Calculated properties

formula, space group, system, functional, remark, result, experimental value
Er2Zn(SO4)2(TeO3)2, P-1, -, r2SCAN, -, elastic constant (C24) 0.4 GPa; elastic constant (C25) -9.5 GPa; elastic constant (C26) -3.2 GPa; elastic constant (C34) 7.8 GPa; elastic constant (C35) -0.9 GPa; elastic constant (C36) 11.3 GPa, -
C2 Ni5Ge3(100) on F-43m GaN(100), -, -, r2SCAN+rVV10 with HSE06 band edges, this method failed a lab check: a barrier's change between two metals on one substrate, electron barrier 1.00 eV; hole barrier 2.00 eV, -
rhombohedral Bi2S3, R-3c, -, MACE-MPA-0 (machine-learned potential), -, shear modulus (Hill average) 8.23 GPa; Young's modulus (Hill average) 22.99 GPa; elastic constant C11 42.49 GPa; elastic constant C12 34.27 GPa; elastic constant C13 32.08 GPa; elastic constant C33 55.65 GPa, Bi2S3 (Pnma): Young's modulus 41.5 GPa
olivine-type CaYGaO4, -, -, "a hybrid's calculation of manganese's light (HSE06 ΔSCF on r2SCAN+U's structure, scaled to measurement)", -, energy of Mn²⁺'s emission 1.76 eV, -
orthorhombic Sr2MnN3, Cmce, at a temperature of 600 K, r2SCAN, -, median free path (heat carriers) 12 nm; median speed (heat carriers) 2.9 km/s; median lifetime (heat carriers) 3.7 ps, -
monoclinic SrCmI4, C2/c, -, r2SCAN+rVV10, -, mean Bader charge (Sr) 1.56 e; mean Bader charge (Cm) 1.33 e; mean Bader charge (I) -0.72 e, -
Li2AgBi, F-43m, -, r2SCAN, -, states at the Fermi level 0.008 per eV per atom, -
triclinic MgH10As4O16, P-1, -, r2SCAN+rVV10, -, "electrons per atom (filled shells, O 2p) 5.0; band centre from the valence band top (filled shells, O 2p) -2.53 eV", -
monoclinic Ca3NiSb3, C2/m, -, r2SCAN+rVV10, -, states at the Fermi level 0.38 per eV per atom, -
orthorhombic BaCaTi2O6, Pmm2, ε_biax = -2.4% in the (100) plane, PBEsol, -, "energy relative to the unstrained cell 11.99 meV/atom; mean in-plane stress, positive in tension -7.291 GPa", -
K2MnW3O12, R-3m, -, r2SCAN+U, -, net magnetic moment 0.17 μB/atom, -
Nb3MoO8, Cm, -, r2SCAN+U, -, density 5.08 g/cm³, -
ordered Hf0.5Zr0.5O2, Pc, "complex of F at the O position and an O monovacancy, ordered alloy", HSE06, -, net spin moment (charge +3) 0 μB; net spin moment (charge +2) 1 μB; net spin moment (charge +1) 0 μB; net spin moment (charge 0) 1 μB; net spin moment (charge -3) 0 μB, -
trigonal LiGeBiTe3(11-20) surface, P3m1, 8.5-Å-thick slab, r2SCAN, -, surface energy 0.24 J/m2, -
hexagonal ordered Si0.5Ge0.5, P-6m2, ε_biax = -0.5% in the (0001) plane, PBE0-1/3, -, calculated band gap 1.98 eV, "Si0.5Ge0.5 (alloy, amorphous): optical gap 1.45 eV (film, hydrogenated a-Si,Ge:H, about 50 at.% Ge, glow discharge, Tauc plot)"
orthorhombic Ag2CrO4, Fddd, -, r2SCAN, -, gap slope with pressure -44.7 meV/GPa; calculated gap slope with log volume 2.46 eV; calculated least direct gap slope with log volume 2.46 eV; hydrostatic bulk modulus 55.1 GPa, "Ag2CrO4 (Pnma): bulk modulus 52 GPa (powder, 295 K, X-ray diffraction in a diamond-anvil cell to 3.5 GPa)"
monoclinic ordered Ba0.5Sr0.375Ca0.125, C2/m, -, r2SCAN, -, states at the Fermi level per eV per atom of its element (Ba 5d) 0.51; states at the Fermi level per eV per atom of its element (Sr 4d) 0.31; states at the Fermi level per eV per atom of its element (Ca 3d) 0.19, -
tetragonal Mo2B, -, -, BLYP, -, density of states within about 0.4 eV of the Fermi level 0.666 states/eV per atom, -
hexagonal CsSrCO3F, P-6m2, -, HSE06+BSE, -, binding energy of the lowest direct exciton 1.929 eV; refractive index at 589 nm with excitons 1.671, -
orthorhombic BaTiO3(100)/orthorhombic BaZnOS(010) stack, -, -, r2SCAN+rVV10, -, work of separation 0.65 J/m²; shortest distance across 2.57 Å, -
hexagonal NbIrGa, P-62m, -, PET-OMat-S (machine-learned potential), -, lowest optical phonon at the zone centre (negative if imaginary) 80.68 cm⁻¹, -
tetragonal ScAl5N6, P-4m2, -, PET-MAD-S 1.6 (machine-learned potential), -, lowest optical phonon at the zone centre (negative if imaginary) 130.6 cm⁻¹; mean lattice thermal conductivity at 300 K 114.5 W/(m K); lattice thermal conductivity across the c axis at 300 K 142.4 W/(m K); lattice thermal conductivity along the c axis at 300 K 58.62 W/(m K); mean lattice thermal conductivity at 300 K with a single isotope of each element 114.6 W/(m K), -
KCdUCl6, P-31c, -, r2SCAN+U, -, nearest neighbours (Cd–Cl) 2.65 Å; nearest neighbours (U–Cl) 2.78 Å; nearest neighbours (K–Cl) 3.16 Å, -
tetragonal CsRb(SH)2, I4/m, -, r2SCAN, -, electronic permittivity by r2SCAN 3.25, -